We ran r2SCAN on GaLa2N3 (C2/c) and found that its elastic constant C11 is 177 GPa, its elastic constant C12 is 81.5 GPa, its elastic constant C13 is 85.6 GPa, its elastic constant C22 is 248 GPa, its elastic constant C23 is 97.7 GPa and its elastic constant C33 is 270 GPa.
We ran DD-r2SCANH on C6H8Tl2O4 (P-1) and found that its calculated smallest direct gap is 5.655 eV.
When AgO4PdSb (Imma) is calculated with r2SCAN, the shear modulus is 27.8 GPa, the Young's modulus E is 77.4 GPa, the Poisson coefficient is 0.39, the calculated density is 7.00 g/cm^3, the bulk modulus (K) is 115 GPa and the universal elastic anisotropy (AU) is 6.6.
We ran r2SCAN on Zr8Ni3Au (C222) and found that its volume is 19 Å3/atom.
We ran r2SCAN on AlRu (P2_13) and found that its dimensionless electron–phonon coupling λel-ph is 0.502 and its 300 K electron mean free path is 2.746 nm.
When Hf3O12SnSr4 (P-1) is calculated with r2SCAN, the single-axis rms displacement u_rms (Sr, 298 K) is 0.084 Å, the single-axis rms displacement u_rms (Hf, 298 K) is 0.054 Å, the single-axis rms displacement u_rms (Sn, 298 K) is 0.052 Å and the single-axis rms displacement u_rms (O, 298 K) is 0.087 Å.
We ran r2SCAN on L12 NbRh3 (at T = 600 K) and found that its median MFP of heat-carrying phonons is 15 nm, its median phonon group velocity (heat-carrying modes) is 2.3 km/s and its thermal-conductivity-weighted median phonon lifetime is 7.2 ps.
We ran r2SCAN on epsilon-In2S3 and found that its compression modulus is 83 GPa. Experimentally, In2S3 (I41/amd) has a bulk modulus of 57 GPa (powder, 300 K, synchrotron X-ray diffraction in a diamond anvil cell).
We ran r2SCAN+rVV10 on Ga4Bi3As (R3m) and found that its N(EF) with SOC is 0.05 per eV per atom.
When InPd6Ta (P4/mmm) is calculated with HISS, the electronic density of states near the Fermi level (within about 0.2 eV) is 0.120 states/eV per atom.
When Au3Ba (R-3m) is calculated with PET-OMat-S (machine-learned potential), the compression modulus is 54 GPa.
We ran r2SCAN on ClCu3Se2 (Cc) and found that its 3d-projected local density of states at the Fermi level per eV per copper atom is 0.53, its 4p-projected local density of states at the Fermi level per eV per selenium atom is 0.95 and its 3p-projected local density of states at the Fermi level per eV per chlorine atom is 0.15.
When ordered In0.4Ga0.6As (I-4m2) is calculated with PET-MAD-S 1.6+D3(BJ) (machine-learned potential), the volume is 25 Å3/atom.
When N at an interstitial site in O0.6Y0.4 glass is calculated with HSE06 (remark: this method missed its lab check; a learned potential made the glass), the spread (1σ) across sites of the vertical defect level above Ev for charge -3 to -2 is 0.30 eV.
We ran PBEsol on a (11-20) film of Ta2VC2 (about 9 Å thick (on the ordered crystal's own axes), with Hf for the outermost Ta) and found that its work function Φ is 3.1 eV.
When AsBa2BiZn (P2_1/m) is calculated with r2SCAN with spin–orbit coupling (remark: The undoped crystal's own electrons and holes change the coefficient by 10 μV/K or more up to 10¹⁸ per cm³ at 600 K and up to 10¹⁹ at 900 K, and the second set's often at heavier doping and lower temperature too. Those values hang on the gap, and on giving electrons and holes the same relaxation time. r2SCAN usually makes a gap too narrow. HSE06 gives these bands a gap of 0.57 eV), the Seebeck coefficient at zero doping and 300 K with 1/τ(E) ∝ DOS(E) is 634 μV K⁻¹, the Seebeck coefficient at zero doping and 600 K with 1/τ(E) ∝ DOS(E) is 323 μV K⁻¹ and the Seebeck coefficient at zero doping and 900 K with 1/τ(E) ∝ DOS(E) is 218 μV K⁻¹.
We ran r2SCAN on KMo2O8Y (Pbcn) and found that its principal EFG component Vzz at the K site is 1.37 ×10²¹ V/m², its (Vxx − Vyy)/Vzz at the K site is 0.54, its unsigned quadrupole coupling constant (QCC) of K is 2.00 MHz, its frequency of the uppermost K NQR line is 1.04 MHz, its principal EFG component Vzz at the Y site is -5.69 ×10²¹ V/m² and its (Vxx − Vyy)/Vzz at the Y site is 0.62.
When F2O2W (Cc) is calculated with r2SCAN+rVV10, the mean atoms-in-molecules (AIM) basin volume for W is 8.7 Å3, the mean atoms-in-molecules (AIM) basin volume for O is 13.5 Å3 and the mean atoms-in-molecules (AIM) basin volume for F is 13.2 Å3.
We ran r2SCAN on Ca6InO8 (Fm-3m) and found that its average QTAIM charge of Ca is 1.55 e, its average QTAIM charge of In is 1.85 e and its average QTAIM charge of O is -1.39 e.
We ran r2SCAN+rVV10 on IrKP (P4/nmm) and found that its K 3p orbital occupancy per atom is 6.0, its occupied K 3p band centre relative to EF is -15.59 eV, its Ir 5d orbital occupancy per atom is 7.8, its occupied Ir 5d band centre relative to EF is -4.21 eV, its P 3p orbital occupancy per atom is 3.7 and its occupied P 3p band centre relative to EF is -5.09 eV.
When a Li atom occupying a Ca lattice site in CaO6Sc2Ti (R3) is calculated with r2SCAN with HSE06 band edges, the number of unpaired spins in charge state +1 is 0.00, the number of unpaired spins in charge state 0 is 1 and the number of unpaired spins in charge state -1 is 0.00.
We ran r2SCAN+rVV10 on InScSe3Zn (Cmcm) and found that its unsigned quadrupole coupling constant (QCC) of Sc is 10.1 MHz, its frequency of the uppermost Sc NQR line is 2.15 MHz, its principal EFG component Vzz at the In site is 0.97 ×10²¹ V/m², its (Vxx − Vyy)/Vzz at the In site is 0.13, its unsigned quadrupole coupling constant (QCC) of In is 18.2 MHz and its frequency of the uppermost In NQR line is 3.03 MHz.
When ScCuSi (P63mc) is calculated with r2SCAN, the shortest Cu–Si bond length is 2.42 Å and the shortest Sc–Cu bond length is 2.67 Å.
We ran HSE06 on Al3GeNi4 (Im-3m) and found that its calculated energy gap is 0.0 eV.